## Ag5F8 in No. 12
DFT-r2SCAN results
shortest Ag–F distance: 2.05 Å

## LaZnAs2 in No. 129
DFT-r2SCAN results
ρλ figure of merit along the worst transport axis: 69.1 ×10⁻¹⁶ Ω m²

## Ca3Cu2Br8 in No. 12
r2SCAN+rVV10 shifted to the HSE06 gap results
refractive index at 589 nm normal to the bc plane: 1.84
RI at 589 nm (along c): 1.88
index of refraction along b at a wavelength of 589 nm: 1.88

## Ba2As2TeO9 in No. 2
r2SCAN shifted to the HSE06 gap results
RI (long-wavelength limit): 1.82
electronic contribution to the dielectric constant: 3.31
RI at 589 nm: 1.85
optical birefringence (λ → ∞): 0.072
Δn at 589 nm: 0.083
Abbe number (νd): 37

## SrMg3Ga in No. 11, (0 0 1) face, Mg termination above Sr
DFT-r2SCAN results
work function Φ: 2.87 eV

## Ca2OTe in P4/nmm, electrons
r2SCAN + SOC results
absolute Seebeck coefficient S(T = 300 K) at doping level N = 1e+18 cm⁻³: -391 uV/K
absolute Seebeck coefficient S(T = 300 K) at doping level N = 1e+19 cm⁻³: -202 uV/K
absolute Seebeck coefficient S(T = 300 K) at doping level N = 1e+20 cm⁻³: -64 uV/K

## Sr2LaNb4SbO8 in No. 11, temperature: 300
Boltzmann equation in r2SCAN results
directionally averaged lattice thermal conductivity κL at room temperature from the r2SCAN phonon BTE: 8.96 W/mK
κ_lat along the lowest-conductivity axis (T = 300 K, r²SCAN): 1.56 W/mK
lattice thermal conductivity anisotropy κ_max/κ_min at room temperature (r2SCAN): 8.2
mean fractional phonon linewidth ⟨Γ/ω⟩ at room temperature from r²SCAN: 0.8 %
ratio of coherence conductivity κc to total lattice thermal conductivity κL at room temperature (BTE with the r2SCAN functional): 3.16 %

## rock-salt indium nitride
PET-OMAD-S (machine-learned potential) results
volume per atom: 12.6 A^3/atom
observed: InN (P63mc): volume = 15.39 Å³/atom (diffraction)